Q: What does DD-r2SCANH with spin-orbit coupling give for BiTeI in F-43m?
A: The theoretical band gap is 1.39 eV.
As measured, BiTeI (trigonal polar layered, P3m1) has a band gap of 0.36 eV (optical spectroscopy).